Formula & Symmetry & System & Method & Result & measured \\
\hline
BiClTe & #186 & - & PBEsol+D3(BJ) & calculated smallest direct gap 0.960 eV & band gap = 0.77 eV (an absorption edge that doping may raise slightly, at 5 K, by infrared transmission, on thin flakes) \\
Ba₂Sb₂Te₃ & #166 & - & rev-vdW-DF2 & density 4.95 g/cm³; energy above competing phases 137 meV/atom; states at Fermi level 0.00 per eV per atom & - \\
Mg₂PtSiSr & #107 & - & r2SCAN meta-GGA & resistivity times mean free path along worst axis 29.9 ×10⁻¹⁶ Ω m² & - \\
Br₆Li₂Pd & #162 & - & rVV10 & mean electron effective mass 1.79 electron masses & - \\
Co₂CrSb₂Sc & #31 & - & r2SCAN meta-GGA & shear modulus 63.4 GPa; Young's modulus 156 GPa; Poisson ratio 0.23; density 7.13 g/cm³; hydrostatic bulk modulus 96.5 GPa; universal anisotropy index 0.03 & - \\
K2NpPuO6 & Fm-3m & - & r2SCAN meta-GGA & mean electron effective mass 3.80 electron masses & - \\
zinc blende BP & - & ε_[110] = -1%, uniaxial & HSE06 hybrid DFT & calculated smallest direct gap 4.183 eV & BP (F-43m): smallest direct gap = 4.25 eV (film, photo- and electroreflectance) \\
CrCsF₆ & #166 & - & r2SCAN+U & nearest neighbours (Cr–F) 1.77 Å; nearest neighbours (Cs–F) 3.11 Å & - \\